First-principles data

At the r²SCAN+U level, CoGaAlO$_{4}$ in P4$_{1}$22, no. 91 shows a volume of 10.0 Å³ per atom.
At the r²SCAN+rVV10 level, MnGaSn$_{2}$S$_{5}$ in Cmc2$_{1}$, no. 36 shows a volume of 21.8 Å³ per atom.
According to DFT-r2SCAN, Ra$_{2}$LuAg$_{5}$S$_{6}$ in C2/m, no. 12 has a volume of 23.7 Å³ per atom.
At the r²SCAN+SOC level, Ti$_{2}$ZnGa in P4/mmm, no. 123 shows a volume of 15.3 Å³ per atom.
At the DFT (LDA) level, Al$_{2}$Ga$_{2}$N$_{3}$As in P3m1, no. 156 shows a volume of 13.1 Å³ per atom.
When unstrained Au (Fm-3m) is measured, the volume is 16.88 Å³/atom (293 K, diffraction). According to DFT-r2SCAN, gold (uniaxial strain ∥ [110]: +3%) has a volume of 17.6 Å³ per atom.
According to DFT-r2SCAN, V$_{5}$Cr$_{6}$Al in Immm, no. 71 has a volume of 13.2 Å³ per atom.
In the lab, In (I4/mmm) shows a volume of 25.49 Å³/atom (diffraction). At the optB88-vdW level, indium metal in Im$\bar{3}$m, no. 229 shows a volume of 28.3 Å³ per atom.
At the DFT-r2SCAN level, Li$_{2}$In$_{3}$Sn$_{3}$ in I$\bar{4}$m2, no. 119 shows a volume of 27.8 Å³ per atom.
According to PET-OMat-S (machine-learned potential), Mg$_{2}$Hg$_{4}$Se$_{3}$S$_{3}$ in P1, no. 1 has a volume of 27.4 Å³ per atom.
According to DFT-r2SCAN, Y$_{3}$Ag$_{2}$ in Pbam, no. 55 has a volume of 26.3 Å³ per atom.
According to r²SCAN+rVV10, Sc$_{2}$In$_{3}$NpSe$_{6}$ in C2/m, no. 12 has a volume of 26.5 Å³ per atom.
According to SevenNet-l3i5 (machine-learned potential), Sn$_{4}$C$_{5}$ in C2/m, no. 12 has a volume of 14.9 Å³ per atom.
According to PET-OMat-S (machine-learned potential), Cr$_{3}$N in P$\bar{6}$m2, no. 187 has a volume of 10.1 Å³ per atom.
According to DFT-PBEsol, RbSnTe$_{2}$ in I4/mcm, no. 140 has a volume of 35.2 Å³ per atom.
At the DFT-r2SCAN level, lithium thioantimonate(III) in Pna2$_{1}$, no. 33 shows a volume of 19.7 Å³ per atom.
According to MACE-MPA-0 (machine-learned potential), ordered Hf$_{0.2}$Ti$_{0.8}$N in I4/mmm, no. 139 has a volume of 10.1 Å³ per atom.
According to DFT-HSE06, RbKMgSnTe4 in I222 has a volume of 36.2 Å³ per atom.
In experiments on Fe2TeO6 (P42/mnm), the volume is 10.69 Å³/atom (diffraction). According to r²SCAN+rVV10, trirutile iron(III) tellurate has a volume of 10.7 Å³ per atom.
At the DFT (LDA) level, CaOsPtSi$_{2}$ in I$\bar{4}$m2, no. 119 shows a volume of 16.3 Å³ per atom.
According to DFT-r2SCAN, Zr$_{2}$CuAl$_{3}$ in P6/mmm, no. 191 has a volume of 17.4 Å³ per atom.
According to rVV10, C10H6Br2AgI4N2 in P-1 (at 1 GPa) has a volume of 17.0 Å³ per atom.
At the DFT-r2SCAN level, Ca$_{2}$ScS$_{3}$ in P$\bar{3}$m1, no. 164 shows a volume of 20.9 Å³ per atom.
According to CHGNet 0.3.0 (machine-learned potential), Na2InBiI6 in R3 has a volume of 43.7 Å³ per atom.